Simulation summary

α-B₆O
functional: DFT (r2SCAN)
a-axis length: 5.372 Å
c-axis lattice parameter: 12.28 Å
volumetric mass density: 2.625 g/cm^3
average nearest-neighbor distance: 1.576 Å
expt.: a = 5.385, c = 12.32 Å (rhombohedral, alpha-boron related, hexagonal setting, powder X-ray diffraction), density 2.64 g/cm³ (B4C type, powder)

Sr2YTaO6 (P21/c)
functional: DFT-PBE
a-axis length: 5.840 Å
unit cell dimension b: 5.928 Å
c-axis lattice parameter: 10.132 Å
angle β between lattice vectors a and c: 124.99 degrees

Ni₃Ga₂In (P4/mmm)
functional: DFT (r2SCAN)
a-axis length: 2.950 Å
c-axis lattice parameter: 8.972 Å
volumetric mass density: 9.154 g/cm^3
average nearest-neighbor distance: 2.512 Å
In–neighbour distance averaged over the 8 closest atoms: 2.751 Å

ScAs (P63/mmc), Ti substituting for Sc, 1 in 16
functional: DFT (r2SCAN)
a-axis length: 3.851 Å
c-axis lattice parameter: 12.87 Å
mean distance between the dopant and its 6 nearest neighbours: 2.676 Å
volume change per atom: -1.243 %

HfSe2 (R-3m), at 2 GPa
functional: r²SCAN+D3(BJ)
a-axis length: 3.711 Å
c-axis lattice parameter: 18.36 Å
volumetric mass density: 7.654 g/cm^3
average nearest-neighbor distance: 2.649 Å
shortest Hf–neighbor distance in the first coordination shell: 2.649 Å
distance from Hf to its farthest first-shell neighbor: 2.649 Å
expt.: HfSe2 (P-3m1) at ambient pressure: density 7.46 g/cm³

CoB₂O₄ (C2/c), cobalt-site antimony, 12.5% Sb-doped
functional: hybrid DFT (HSE06)
remark: not the ground state
a-axis length: 9.551 Å
unit cell dimension b: 5.659 Å
c-axis lattice parameter: 4.430 Å
mean distance between the dopant and its 6 nearest neighbours: 2.277 Å
volume change per atom: 2.940 %

YCo₂B₂ (Fddd)
functional: DFT (r2SCAN)
a-axis length: 5.595 Å
unit cell dimension b: 8.654 Å
c-axis lattice parameter: 9.818 Å
volumetric mass density: 6.382 g/cm^3
average nearest-neighbor distance: 2.113 Å

scheelite-type BaMoO4 (I41/a)
functional: DFT (r2SCAN)
a-axis length: 5.616 Å
c-axis lattice parameter: 12.75 Å
volumetric mass density: 4.908 g/cm^3
average nearest-neighbor distance: 1.935 Å
Ba–neighbour distance averaged over the 8 closest atoms: 2.769 Å
expt.: a = 5.56 Å (powder XRD), density 4.975 g/cm³ (298 K)

NiCuAl (Cmcm), +2.4% biaxial strain parallel to (010)
functional: DFT (r2SCAN)
a-axis length: 3.140 Å
unit cell dimension b: 11.61 Å
c-axis lattice parameter: 3.953 Å
volumetric mass density: 6.881 g/cm^3
average nearest-neighbor distance: 2.472 Å
shortest Ni–neighbor distance in the first coordination shell: 2.464 Å

LiSrAl₃N₄ (P1̄)
functional: r²SCAN+D4
a-axis length: 5.820 Å
unit cell dimension b: 7.450 Å
c-axis lattice parameter: 9.890 Å
unit cell angle ∠(b, c): 83.60 degrees
angle β between lattice vectors a and c: 76.82 degrees
unit cell angle ∠(a, b): 79.58 degrees

A15 Nb₃Ir, iridium-site zinc, substitution level 1/8
functional: DFT (r2SCAN)
a-axis length: 5.149 Å
mean distance between the dopant and its 12 nearest neighbours: 2.884 Å
volume change per atom: -0.084 %

CoAu2In2 (P3m1)
functional: DFT-PBEsol
a-axis length: 4.416 Å
c-axis lattice parameter: 5.502 Å
volumetric mass density: 12.20 g/cm^3
average nearest-neighbor distance: 2.676 Å